Simulation summary

Crystal, Space group, System, experiment, Method, Remark, Volume [Å³/atom]
VTiGe₂Si₂, F222, -, -, DFT (PBEsol), -, 14
InPd₂Ca₂, Immm, -, -, DFT (PBEsol), -, 22
GaCoFeHf, F-43m, -, -, DFT-LDA, -, 13
Fr3Ge2Cl7, I4/mmm, -, -, r2SCAN+rVV10, -, 32
C₁₆H₁₂N₂O₈PtS₄, P-1, 2 GPa, "C16H12N2O8PtS4 (P-1) at ambient pressure: volume 11.49 Å³/atom (173 K, diffraction)", HSE06+D3(BJ), doubtful: the cell isn't fully relaxed, 10
cubic perovskite NiKF₃, -, -, -, optB86b-vdW, -, 13
Er₂TbTl₃Se₆, C2/m, -, -, r2SCAN+rVV10, -, 28
AlGa₂InP₄, P-4m2, -, -, PET-OMAD-S (machine-learned potential), -, 21
CaCo3V4O12, Im-3, -, -, r2SCAN meta-GGA, -, 10
AuPd₃Eu₂Ge₄, P-4m2, -, -, r2SCAN meta-GGA, -, 20
Zn₂Pt₂Sr, P4/nmm, -, -, r2SCAN meta-GGA, -, 19
GaLaC₆, P6/mmm, -, -, r2SCAN+D4, -, 12
ScAuSn, P63mc, -, ScAuSn (F-43m): volume 22.04 Å³/atom (diffraction), r2SCAN meta-GGA, -, 21
GaAl₃Ba₂O₈, P3, -, -, DFT (PBEsol), -, 15
Ti₂Sc₂Sb₂N, I4/mmm, -, -, r2SCAN meta-GGA, -, 18
B2 CsBr, -, -1.6% biaxial strain parallel to (110), -, DFT (PBEsol), -, 38
MgIn2Se4, I-42m, -, -, DFT (PBEsol), -, 28
CaGeSe₂, Pmn2₁, -, -, r2SCAN+rVV10, -, 25
CdAs2O6, P-31m, -, "volume 10.91 Å³/atom (293 K, diffraction)", DFT-LDA, -, 11
Pd2AsSe, P-6m2, -, -, r2SCAN+rVV10, -, 18
Ti₂Te, P4/nmm, -, -, r2SCAN+D4, -, 22
AgLiO₂, Pmna, -, -, HSE06 hybrid DFT, -, 12
wurtzite CdSe, P63mc, -1.2% uniaxial strain along [1-100], unstrained CdSe (P63mc): volume 28.05 Å³/atom (diffraction), optB88-vdW, -, 30
SiGe₈C, R3m, -, -, r2SCAN meta-GGA, -, 20